DFT results

Within r²SCAN, AcPO4 [I41/a] is found to have a density of 6.73 g/cm³, an E_hull (compound itself excluded from the hull) of 60 meV/atom and a cohesive energy of 6.30 eV atom⁻¹.
In the lab, YGa2 (P6/mmm) shows a formation enthalpy of -204.3 kJ/mol, or -0.7058 eV/atom (powder, high-temperature direct synthesis calorimetry). Within GGA-PBEsol, YGa2 [P6/mmm] is found to have a ΔHf of -0.70 eV atom⁻¹.
Experiment gives CuAlO2 (R-3m) at ambient pressure a volume of 10.04 Å³/atom (diffraction). Within PET-OMat-S+D3(BJ) (machine-learned potential), delafossite CuAlO2 [R-3m] (P = 16 GPa) is found to have a volume per atom of 9.2 Å³/atom.
Within SCAN, theta-TaN [P-6m2] is found to have a density of states within about 0.2 eV of the Fermi energy of 0.030 states/eV per atom.
MoIrP [P-62m] was studied in the learned potential PET-MAD, at its own relaxed structure and not DFT's, where its V0 (MLIP-relaxed structure) equals 13.89 Å³/atom, its formation energy from a machine learning potential at its own optimized geometries equals -0.528 eV atom⁻¹ and its ΔE_MLIP vs. competing phases (all phases MLIP-relaxed) equals 57 meV/atom.
Within PET-OMAD-S (machine-learned potential), L10 PtZn (P = 5 GPa) is found to have an elastic stiffness c44 of 92.03 GPa, a Poisson's ratio (Voigt–Reuss–Hill average) of 0.342, a longitudinal sound velocity vl (polycrystalline) of 4.430 km/s, a transverse wave speed cT in a polycrystalline solid of 2.169 km/s and a Debye temperature ΘD from the average sound velocity of 303.9 K.
Within r2SCAN+rVV10, the sodium copper gold arsenide Na4CuAuAs2 [C2/m] is found to have a total magnetic moment per atom of 0.00 μB per atom.
Sn2HfGeN4 [Cm] was studied in GGA-PBEsol, where its lattice parameter a equals 9.396 Å, its b equals 5.806 Å, its unit cell dimension c equals 5.278 Å and its ∠(a, c) of the conventional cell equals 122.8 °.
Measurements on Mg2Si (Fm-3m) find a density of 1.99 g/cm³ (cubic, 298 K). the magnesium silicide Mg2Si [Fm-3m] was studied in r²SCAN, where its density equals 2.00 g/cm³ and its E_hull (compound itself excluded from the hull) equals -177 meV/atom.
In experiments on unstrained NiB (Cmcm), the volume is 8.02 Å³/atom (diffraction). Within AM05, CrB-type NiB (-1.2% equibiaxial strain in (100)) is found to have a volume per atom of 7.7 Å³/atom.
In experiments on TiO2 (P42/mnm), the static permittivity is 85 (rutile, microwave substrate). rutile (TiO2) was studied in GGA-PBEsol, where its static εr equals 449.8.
Within r2SCAN+rVV10, the cadmium gallium antimonide Cd3GaSb3 [P2_1/c] is found to have a density of 6.44 g/cm³, an E_hull (compound itself excluded from the hull) of 58 meV/atom and a cohesive energy of 2.25 eV atom⁻¹.
Experimentally, HgAl2Te4 (I-4) has a density of 5.81 g/cm³ (defect chalcopyrite, structure assignment marked uncertain). Within r2SCAN+rVV10, HgAl2Te4 [I-4] is found to have a density of 5.65 g/cm³, an E_hull (compound itself excluded from the hull) of -28 meV/atom and a cohesive energy of 3.06 eV atom⁻¹.
Experimentally, PbTeO3 (C2/c) has a volume of 17.79 Å³/atom (diffraction). Within r²SCAN, beta-PbTeO3 is found to have a volume per atom of 17.3 Å³/atom.
intermetallic YAg2In [Fm-3m] was studied in DFT-LDA, where its softest optical mode frequency at q = 0 (negative if unstable) equals 94.79 1/cm.
Within r²SCAN, the strontium indium tantalum oxide Sr2InTaO6 [P2_1/c] is found to have a density of 7.01 g/cm³, an E_hull (compound itself excluded from the hull) of -42 meV/atom and a cohesive energy of 6.08 eV atom⁻¹.
intermetallic Nb3Mo3Al2 [R32] was studied in r2SCAN+rVV10, where its ΔHf equals -0.25 eV atom⁻¹.
Within DFT-LDA, intermetallic KMgBi [P4/nmm] is found to have a volume per atom of 31.8 Å³/atom.
Within r²SCAN, double perovskite Ca2ScNbO6 is found to have a volume per atom of 12.2 Å³/atom.
the sodium thallium iron oxide Na2TlFe3O6 [P1] was studied in HSE, where its theoretical bandgap energy equals 3.89 eV.
Within phonons alone in PBEsol, at 300 K, the platinum zinc aluminum silicide Pt2ZnAl2Si [P-4m2] is found to have an electronic mean free path ℓ at room temperature of 8.2 nm.
Within GGA-PBEsol, the lithium platinum hydride LiPtH2 [P4/mmm] is found to have a density of 9.76 g/cm³ and an electronic density of states at the Fermi level N(EF) of 0.14 per eV per atom.
Within r2SCAN+rVV10, the (121) facet of orthorhombic LaInO3 is found to have a surface energy of 1.37 J/m2.
Within rVV10, the point defect Br_Cl (q = 0) (site 1 of 2) in ordered RuCl1.5Br1.5 [Amm2] (32-atom supercell, elemental reference states) is found to have a defect formation energy of 0.20 eV.
Within evGW0, BSeBr [Cc] is found to have a theoretical bandgap energy of 3.78 eV.
Within r2SCAN+rVV10, rhombohedral CsGeBr3 [R3m] is found to have a phonon-renormalized hole mass (Fröhlich polaron) of 0.163 m_e, an electron Fröhlich coupling constant α of 1.59, an Eb of the large electron polaron of 32.3 meV, a hole Fröhlich coupling constant α of 1.22 and a large hole polaron binding energy of 24.6 meV.
hexagonal FeInO3 was studied in derived from harmonic phonons (r2SCAN+U, with PBE+U's Born charges), where its harmonic volumetric heat capacity at 298 K (r2SCAN+U) equals 2.73 MJ/(m³·K).
Within r2SCAN+rVV10, ZnAl2SiP4 [Pc] (remark: without LO-TO splitting) is found to have an ω_max(Γ) of 491 1/cm.
the cesium copper hafnium telluride CsCuHfTe3 [Cmcm] was studied in r²SCAN, where its ΔHf equals -0.93 eV atom⁻¹.
Within r²SCAN, the iron gallium telluride Fe3GaTe2 [P6_3/mmc] is found to have a density of 6.62 g/cm³, an E_hull (compound itself excluded from the hull) of 90 meV/atom, a cohesive energy of 3.67 eV atom⁻¹ and an electronic density of states at the Fermi level N(EF) of 0.61 per eV per atom.
Within DFT-LDA, the nickel tin telluride Ni3Sn2Te2 [R-3m] is found to have a density of states within about 0.2 eV of the Fermi energy of 0.693 states/eV per atom.
CaPd2Si2 [I4/mmm] was studied in r²SCAN, where its volume per atom equals 17.4 Å³/atom.